r²SCAN+rVV10 run on orthorhombic SrCuSn2Se4 in Cmcm, No. 63 finished: E_hull = 70 meV per atom, E_coh = 3.81 eV per atom, Fermi-level density of states = 0.29 per eV per atom, bare linear specific-heat coefficient γ_b = 5.44 mJ/(mol K²), density = 5.82 g/cc, energy of formation including the spin-orbit interaction = -0.831 eV per atom
PBEsol+DMFT run on trigonal CrV2MoN4 in P-3m1, No. 164 finished: γ_el = 10.232 mJ/(mol K²)
r2SCAN meta-GGA run on NiAuZn in P21/m finished: E_hull = 36 meV per atom, E_coh = 3.33 eV per atom, Fermi-level density of states = 0.42 per eV per atom, bare linear specific-heat coefficient γ_b = 3.00 mJ/(mol K²), density = 12.84 g/cc, energy of formation including the spin-orbit interaction = -0.156 eV per atom
r2SCAN meta-GGA run on hexagonal Ta2CuGa3 in P63/mmc, No. 194 finished: E_hull = 0.0 meV per atom, E_coh = 5.00 eV per atom, Fermi-level density of states = 0.17 per eV per atom, bare linear specific-heat coefficient γ_b = 2.40 mJ/(mol K²), density = 12.01 g/cc, energy of formation including the spin-orbit interaction = -0.286 eV per atom
r²SCAN+rVV10 run on amorphous 33.3Al2O3·66.7SiO2 (remark: a learned potential made the glass) finished: S_vib(300 K) = 1.68 k_B per atom, zero-point vibrational energy = 98.2 meV per atom
r2SCAN meta-GGA run on tetragonal Ti2PtGa in P4/mmm, No. 123 finished: E_hull = 109 meV per atom, E_coh = 5.15 eV per atom, Fermi-level density of states = 0.73 per eV per atom, bare linear specific-heat coefficient γ_b = 6.88 mJ/(mol K²), density = 9.47 g/cc, energy of formation including the spin-orbit interaction = -0.669 eV per atom
r²SCAN+U run on rhombohedral CeCr(BO3)2 in R-3, No. 148 finished: vibrational entropy at 50 K = 11 J/(mol K), vibrational entropy at 100 K = 39 J/(mol K), vibrational entropy at 200 K = 102 J/(mol K), vibrational entropy at 298 K = 157 J/(mol K), vibrational entropy at 600 K = 288 J/(mol K), vibrational entropy at 1000 K = 402 J/(mol K)
r2SCAN meta-GGA run on tetragonal TaPd9Sb2 in P4/mmm, No. 123 finished: E_hull = 52 meV per atom, E_coh = 4.56 eV per atom, Fermi-level density of states = 0.68 per eV per atom, bare linear specific-heat coefficient γ_b = 19.2 mJ/(mol K²), density = 11.95 g/cc, energy of formation including the spin-orbit interaction = -0.393 eV per atom
r2SCAN meta-GGA run on tetragonal Y5Au2Bi in I4/mcm, No. 140 finished: E_hull = 7 meV per atom, E_coh = 4.52 eV per atom, Fermi-level density of states = 0.87 per eV per atom, bare linear specific-heat coefficient γ_b = 16.32 mJ/(mol K²), density = 8.00 g/cc, energy of formation including the spin-orbit interaction = -0.824 eV per atom
r2SCAN meta-GGA run on C15 YbPt2 finished: E_hull = 0.0 meV per atom, E_coh = 5.59 eV per atom, Fermi-level density of states = 1.18 per eV per atom, bare linear specific-heat coefficient γ_b = 8.34 mJ/(mol K²), density = 16.93 g/cc, energy of formation including the spin-orbit interaction = -1.127 eV per atom
first-order quasi-harmonic phonons in HSE06 (with r²SCAN's k-mesh correction) run on tetragonal Ba3SiO5 in I4/mcm, No. 140 finished: K_R (300 K, HSE06) = 72.9 GPa, mean linear thermal expansivity α_V/3 at 300 K from HSE06 = 23.0 ppm/°C, average Grüneisen parameter at 300 K (HSE06) = 2.70, specific heat at constant pressure at 300 K calculated with HSE06 = 190.8 J/(mol K), HSE06 thermal pressure coefficient at 300 K = 5.38 MPa/K, HSE06 volume at 300 K including vibrational effects = 17.05 Å^3/atom; vs observed: volume 16.62 Å³/atom (diffraction)
r2SCAN meta-GGA run on tetragonal Y2Ag2In in P4/mbm, No. 127 finished: E_hull = 8 meV per atom, E_coh = 3.71 eV per atom, Fermi-level density of states = 0.78 per eV per atom, bare linear specific-heat coefficient γ_b = 9.15 mJ/(mol K²), density = 7.09 g/cc
PBEsol+DMFT run on cubic HfRu4Pt in F-43m, No. 216 finished: γ_el = 28.050 mJ/(mol K²)
PBEsol+DMFT run on tetragonal Rh4CoAl5 in P4/mmm, No. 123 finished: γ_el = 7.76 mJ/(mol K²)
r²SCAN, quasi-harmonic to first order, at constant pressure, with the electrons' part, if any run on NaCl-type DyP finished: r2SCAN-calculated heat capacity Cp at 300 K = 46.8 J/(mol K)
r2SCAN meta-GGA run on rhombohedral Pd3PtIn4 in R-3m, No. 166 finished: E_hull = 42 meV per atom, E_coh = 4.00 eV per atom, Fermi-level density of states = 0.32 per eV per atom, bare linear specific-heat coefficient γ_b = 6.00 mJ/(mol K²), density = 11.55 g/cc, energy of formation including the spin-orbit interaction = -0.541 eV per atom